r2SCAN meta-GGA predicts that EuGa₂Si₂O₈ (space group P-3) (at a temperature of 300 K) has a κ_lat (a axis) of 2.8 W/m-K, a phonon thermal conductivity along b of 2.8 W/m-K and a κL,c of 2.4 W/m-K.
r2SCAN meta-GGA gives Mg₂ZnSe₂S (space group Cmc2₁) (at a temperature of 600 K) a κ_lat (a axis) of 4.4 W/m-K, a phonon thermal conductivity along b of 4.8 W/m-K and a κL,c of 5.0 W/m-K.
r2SCAN meta-GGA gives Ho6WO12 (space group R-3) (at 600 K) a κ_lat (a axis) of 2.1 W/m-K, a phonon thermal conductivity along b of 2.1 W/m-K and a κL,c of 2.6 W/m-K.
r2SCAN+rVV10 predicts that Rb₃Ru₂Cl₉ (space group P6₃/mmc) (at a temperature of 300 K) has a κ_lat (a axis) of 0.63 W/m-K, a phonon thermal conductivity along b of 0.63 W/m-K and a κL,c of 0.67 W/m-K.
r2SCAN meta-GGA gives SrTa₂O₆ (space group P4/mmm) (at a temperature of 600 K) a phonon thermal conductivity of 4.3 W/m-K, a lattice thermal conductivity κl in the absence of isotopic disorder of 4.3 W/m-K, a lattice thermal conductivity at a grain size of 100 nm of 3.9 W/m-K, a thermal diffusivity α (lattice only) of 1.5 mm²/s, a CV of 2.81 MJ/(m³ K) and a specific-heat-weighted anharmonic phonon linewidth in percent of frequency of 6.6.
r2SCAN meta-GGA predicts that SrSi7N10 (space group Pc) (at 300 K) has a phonon thermal conductivity of 3.8 W/m-K, a lattice thermal conductivity κl in the absence of isotopic disorder of 3.8 W/m-K, a lattice thermal conductivity at a grain size of 100 nm of 3.5 W/m-K, a thermal diffusivity α (lattice only) of 1.9 mm²/s, a CV of 1.98 MJ/(m³ K) and a specific-heat-weighted anharmonic phonon linewidth in percent of frequency of 2.2.
r2SCAN meta-GGA gives Na₂ZnSiO₄ (space group Pc) (at a temperature of 300 K) a κ_lat (a axis) of 5.0 W/m-K, a phonon thermal conductivity along b of 4.2 W/m-K and a κL,c of 5.8 W/m-K.
r2SCAN meta-GGA gives ZrGe₂O₆ (space group P-31m) (at a temperature of 300 K) a κ_lat (a axis) of 18 W/m-K, a phonon thermal conductivity along b of 18 W/m-K and a κL,c of 16 W/m-K.
r2SCAN+U predicts that CaMg₁₄NiO₁₆ (space group Pmmm) (at a temperature of 300 K) has a phonon thermal conductivity of 23 W/m-K, a lattice thermal conductivity κl in the absence of isotopic disorder of 24 W/m-K, a lattice thermal conductivity at a grain size of 100 nm of 10 W/m-K, a thermal diffusivity α (lattice only) of 7.1 mm²/s, a CV of 3.25 MJ/(m³ K) and a specific-heat-weighted anharmonic phonon linewidth in percent of frequency of 1.0.
r2SCAN+rVV10 predicts that Ba₃Mg₂As₄ (space group C2/m) (at a temperature of 600 K) has a phonon thermal conductivity of 1.1 W/m-K, a lattice thermal conductivity κl in the absence of isotopic disorder of 1.1 W/m-K, a lattice thermal conductivity at a grain size of 100 nm of 0.94 W/m-K, a thermal diffusivity α (lattice only) of 0.82 mm²/s, a CV of 1.40 MJ/(m³ K) and a specific-heat-weighted anharmonic phonon linewidth in percent of frequency of 3.4.
r2SCAN+U gives Zn2CoTeO6 (space group C2/c) (at 300 K) a κ_lat (a axis) of 8.3 W/m-K, a phonon thermal conductivity along b of 12 W/m-K and a κL,c of 13 W/m-K.
r2SCAN meta-GGA gives Zn₄InGaO₇ (space group P6₃/mmc) (at a temperature of 600 K) a phonon thermal conductivity of 9.9 W/m-K, a lattice thermal conductivity κl in the absence of isotopic disorder of 10 W/m-K, a lattice thermal conductivity at a grain size of 100 nm of 6.8 W/m-K, a thermal diffusivity α (lattice only) of 3.0 mm²/s, a CV of 3.30 MJ/(m³ K) and a specific-heat-weighted anharmonic phonon linewidth in percent of frequency of 2.8.
r2SCAN+rVV10 gives In₂GeSe (space group I-42d) (at a temperature of 300 K) a κ_lat (a axis) of 6.5 W/m-K, a phonon thermal conductivity along b of 6.5 W/m-K and a κL,c of 6.2 W/m-K.
r2SCAN meta-GGA predicts that AlVO4 (space group Cmcm) (at 300 K) has a κ_lat (a axis) of 25 W/m-K, a phonon thermal conductivity along b of 22 W/m-K and a κL,c of 20 W/m-K.
r2SCAN meta-GGA gives Tb₂Te₄O₁₁ (space group C2/c) (at a temperature of 600 K) a κ_lat (a axis) of 1.9 W/m-K, a phonon thermal conductivity along b of 1.5 W/m-K and a κL,c of 1.4 W/m-K.
r2SCAN+rVV10 gives Ba3MnUS6 (space group R-3c) (at 600 K) a phonon thermal conductivity of 1.1 W/m-K, a lattice thermal conductivity κl in the absence of isotopic disorder of 1.1 W/m-K, a lattice thermal conductivity at a grain size of 100 nm of 0.89 W/m-K, a thermal diffusivity α (lattice only) of 0.69 mm²/s, a CV of 1.57 MJ/(m³ K) and a specific-heat-weighted anharmonic phonon linewidth in percent of frequency of 6.2.
r2SCAN meta-GGA gives TmAl3(BO3)4 (space group R32) (at 300 K) a κ_lat (a axis) of 9.2 W/m-K, a phonon thermal conductivity along b of 9.2 W/m-K and a κL,c of 9.6 W/m-K.
r2SCAN meta-GGA gives Zr₂Pt₂GaSb (space group I-42d) (at a temperature of 600 K) a κ_lat (a axis) of 5.9 W/m-K, a phonon thermal conductivity along b of 5.9 W/m-K and a κL,c of 5.9 W/m-K.
r2SCAN meta-GGA predicts that CsSi(P₂O₇)F (space group P2₁) (at a temperature of 300 K) has a phonon thermal conductivity of 2.0 W/m-K, a lattice thermal conductivity κl in the absence of isotopic disorder of 2.0 W/m-K, a lattice thermal conductivity at a grain size of 100 nm of 1.8 W/m-K, a thermal diffusivity α (lattice only) of 1.1 mm²/s, a CV of 1.79 MJ/(m³ K) and a specific-heat-weighted anharmonic phonon linewidth in percent of frequency of 1.9.
r2SCAN meta-GGA predicts that rutile SnO₂ (at a temperature of 300 K) has a κ_lat (a axis) of 39 W/m-K, a phonon thermal conductivity along b of 39 W/m-K and a κL,c of 60 W/m-K. In the lab, SnO2 (P42/mnm) shows a thermal conductivity of 55 W/(m K) (rutile, in the basal plane) and a thermal conductivity of 98 W/(m K) (along c, 300 K).
r2SCAN meta-GGA predicts that Y₆CrSi₂S₁₄ (space group P1) (at a temperature of 600 K) has a κ_lat (a axis) of 1.0 W/m-K, a phonon thermal conductivity along b of 0.98 W/m-K and a κL,c of 0.95 W/m-K.
r2SCAN+U predicts that Sr₃Cr₂O₆ (space group I4/mmm) (at a temperature of 300 K) has a κ_lat (a axis) of 6.2 W/m-K, a phonon thermal conductivity along b of 6.2 W/m-K and a κL,c of 3.6 W/m-K.
r2SCAN meta-GGA gives low-temperature Ru₂Ge₃ (at a temperature of 300 K) a κ_lat (a axis) of 2.4 W/m-K, a phonon thermal conductivity along b of 2.6 W/m-K and a κL,c of 3.2 W/m-K.
r2SCAN meta-GGA predicts that Mg₂SnF₆ (space group P-31m) (at a temperature of 300 K) has a phonon thermal conductivity of 2.3 W/m-K, a lattice thermal conductivity κl in the absence of isotopic disorder of 2.3 W/m-K, a lattice thermal conductivity at a grain size of 100 nm of 2.2 W/m-K, a thermal diffusivity α (lattice only) of 0.89 mm²/s, a CV of 2.62 MJ/(m³ K) and a specific-heat-weighted anharmonic phonon linewidth in percent of frequency of 5.6.